Compound & Space group & System & Theory & Remark & Result & measured \\
\hline
triclinic Ca(H2PO4)2·H2O(010) & P-1, No. 2 & terminated by H over a half layer of O, H, O, H and O, from the bulk band edges & r²SCAN+rVV10 & - & E_vac − E_VBM 7.8 eV & - \\
hexagonal PrCsS2 & P63/mmc, No. 194 & - & r²SCAN+rVV10 & - & ΔEf -2.1 eV/atom & - \\
monoclinic Sr2Ge3O8 & C2/m, No. 12 & - & DFT (r2SCAN) & - & E(VB) − E(VB−1) 0.18 eV & - \\
amorphous Ge49Sb9S21Te21 & - & - & r²SCAN+rVV10 & a learned potential made the glass & mass per unit volume 4.906 g cm⁻³; elastic modulus 35.994 GPa; average coordination number 3.093; bond length averaged over all bonds 2.547 Å; formation energy -0.012 eV/atom & - \\
Hf2TiPd3 & Cmmm & - & DFT (r2SCAN) & - & density of states at the Fermi level 0.73 per eV per atom & - \\
orthorhombic HfS3 & Cmcm, No. 63 & H at an interstitial site (H(i)) & r²SCAN+rVV10 with HSE06 band edges & further charges may be stable & (−/+) thermodynamic transition level above the valence band edge 0.89 eV; (−/+) thermodynamic transition level below the conduction band edge 0.90 eV & - \\
tetragonal CuNaF4 & I4/mcm, No. 140 & - & DFT (r2SCAN) & - & ΔEf -2.1 eV/atom & - \\
pyrochlore In2Mn2O7 & - & at a temperature of 300 K & r²SCAN+U & - & size of cubic forces relative to harmonic forces in per cent for classical thermal motion 13; % of heat-carrying phonon scattering from 4ph processes 19; Wigner coherence term as a percentage of total κL 25 & - \\
LaPt2Al3 & C2/m & - & DFT (r2SCAN) & - & density of states at the Fermi level 0.45 per eV per atom & - \\
MgC2 & P42/mnm & - & DFT-LDA & without LO-TO splitting & ω_max(Γ) 1979 cm⁻¹ & - \\
hexagonal ZnLa3N2 & P63/mmc, No. 194 & wavelength: 633, thickness: 10 & DFT (r2SCAN) & - & lowest principal plasma energy 0.87 eV; plasma frequency anisotropy ωp,mid/ωp,max along the principal axes 0.89; optical reflectance for 633 nm light 27 %; LSPR quality factor −ε′/ε″ (λ = 633 nm) 0.00; CIELAB lightness 60; red–green coordinate a* 0.00 & - \\
monoclinic Ni3Mn & C2/m, No. 12 & - & DFT (r2SCAN) & - & shortest Ni–Ni distance 2.42 Å; shortest Mn–Ni distance 2.51 Å & - \\
monoclinic NbHf2Te6 & C2/m, No. 12 & - & r²SCAN+D3(BJ) & - & volume per atom 30 Å^3/atom & - \\
hexagonal Bi2MnLa6 & P-62m, No. 189 & - & r²SCAN+rVV10 & - & Bi quadrupolar coupling magnitude 34.6 MHz; Bi NQR frequency ν_NQR (highest line) 5.76 MHz & - \\
rhombohedral K3B6O10Br & R3m, No. 160 & Be substituting for B (Be(B)), Wyckoff site 9b, x = 0.25, y = 0.75, z = 0.34, growth conditions minimizing the defect formation energy & r²SCAN with HSE06 band edges & further charges may be stable & E_form (EF at midgap) -0.50 eV & - \\
PbBi2Ta2O9 & Cmcm & - & DFT (r2SCAN) & - & number of electrons in occupied 6p states per Bi atom 1.3; mean energy of the filled bismuth 6p states measured from the valence band edge -3.70 eV; number of electrons in occupied 5d states per Ta atom 2.3; mean energy of the filled tantalum 5d states measured from the valence band edge -4.20 eV; number of electrons in occupied 2p states per O atom 4.9; mean energy of the filled oxygen 2p states measured from the valence band edge -2.77 eV & - \\
triclinic C7H7KO6S & P-1, No. 2 & - & r²SCAN+rVV10 & - & calculated bandgap energy 3.6 eV & - \\
orthorhombic TaSi2C3 & Imm2, No. 44 & - & RPA@r²SCAN & - & ΔEf 0.1 eV/atom & - \\
Sr2HfZrO6 & Fm-3m & - & DFT (r2SCAN) & - & bulk modulus 171 GPa & - \\
monoclinic Au2PdBa8 & C2/m, No. 12 & - & DFT (r2SCAN) & - & stiffness coefficient c11 23.9 GPa; stiffness coefficient c12 13.9 GPa; stiffness coefficient c13 9.6 GPa; stiffness coefficient c22 22.2 GPa; stiffness coefficient c23 8.5 GPa; stiffness coefficient c33 27.4 GPa & - \\
orthorhombic SnAg2TeS2 & Imm2, No. 44 & Sr substituting for Ag (Sr(Ag)), in the growth limit that most favours this defect & r²SCAN+rVV10 with HSE06 band edges & - & E_form (EF at midgap) 0.76 eV & - \\
NaTbSe2 & R-3m & - & r²SCAN+rVV10 shifted to the HSE06 gap & 4f levels left out & direct optical absorption onset E_onset at 1 μm⁻¹ 3.60 eV; calculated offset of the absorption onset above the band gap 1.01 eV; direct optical absorption onset E_onset at 10 μm⁻¹ 3.66 eV; direct optical absorption coefficient α at λ = 589 nm 0.00 per μm; theoretical maximum power conversion efficiency of a 0.5 μm thick solar cell from direct absorption 0.6 % & - \\
monoclinic Sn2Zn2AsP3 & C2, No. 5 & at a temperature of 300 K & DFT (r2SCAN) & - & κL along a 26 W/m-K; b-axis lattice thermal conductivity 24 W/m-K; κL,c 26 W/m-K & ZnSnP1.5As0.5 (alloy, I-42d): thermal conductivity = 2.2 W/(m K) (300 K, flash thermal diffusivity) \\
double perovskite NbInSr2O6 & P21/c, No. 14 & Sn substituting for In (Sn(In)) & DD-RSH-CAM & - & (0/+) thermodynamic transition level above the valence band edge 5.24 eV; (0/+) thermodynamic transition level below the conduction band edge 1.29 eV; (−/0) thermodynamic transition level above the valence band edge 5.68 eV; (−/0) thermodynamic transition level below the conduction band edge 0.86 eV & - \\